Calculated properties

Crystal	Symmetry	Theory	Remark	Bulk over shear modulus	Longitudinal sound speed [km/s]	Transverse sound speed [km/s]	Mean sound speed [km/s]	Debye temperature [K]	Minimum lattice thermal conductivity [W/(m K)]	measured
FeSi	C2/m	r2SCAN	metallic, and in good metals electrons carry most of the heat	1.66	7.24	4.19	4.65	621	1.8	FeSi (P213): Debye temperature = 680 K (single crystal, from elastic constants, from measured low-temperature elastic constants)
Ag₂BaGeSn	I4mm	r2SCAN	metallic, and in good metals electrons carry most of the heat	2.01	3.67	2.01	2.24	228	0.50	-
LaNi9Si2	I41/amd	r2SCAN	metallic, and in good metals electrons carry most of the heat	2.22	5.94	3.15	3.52	454	1.3	-
AlGaHf₂Ni₄	P3̄m1	r2SCAN	metallic, and in good metals electrons carry most of the heat	2.24	5.21	2.75	3.08	379	1.0	-
B₆Ta₅	Cmmm	r2SCAN	metallic, and in good metals electrons carry most of the heat	1.34	6.66	4.07	4.50	609	1.7	-
BInPtRh₂	P4/mmm	r2SCAN	metallic, and in good metals electrons carry most of the heat	2.80	5.04	2.48	2.78	342	0.95	-
C₁₆H₁₀Br₁₂	P1̄	r2SCAN+rVV10	-	1.78	2.59	1.47	1.63	190	0.47	-
S₃Y₆Zn₂	C2/m	r2SCAN	metallic, and in good metals electrons carry most of the heat	1.82	4.95	2.79	3.10	319	0.70	-
Ag₆Al₆Y	Immm	r2SCAN	metallic, and in good metals electrons carry most of the heat	2.14	4.93	2.65	2.96	340	0.85	-
CuLa₄Pt₃	Pmm2	r2SCAN	metallic, and in good metals electrons carry most of the heat	4.40	3.19	1.33	1.51	153	0.38	-
Pt₂SnTb	P6₃/mmc	r2SCAN	metallic, and in good metals electrons carry most of the heat	2.66	3.94	1.97	2.21	242	0.59	-
Al₃Ta₂Zn₃	Pmmm	r2SCAN	metallic, and in good metals electrons carry most of the heat	1.57	5.48	3.22	3.57	430	1.1	-
SrGaAl	P-6m2	r2SCAN	metallic, and in good metals electrons carry most of the heat	1.35	4.88	2.98	3.29	327	0.67	-
AsCaZn	C2/m	r2SCAN	-	1.94	4.63	2.56	2.85	300	0.68	-
CoMn₃Ni₂O₂₄P₆	P1	r2SCAN+U	-	3.10	7.70	3.66	4.12	542	1.6	-
delta-Ga₂O₃	-	r2SCAN	-	2.24	7.37	3.90	4.36	603	1.8	Ga2O3 (C2/m): Debye temperature = 738 K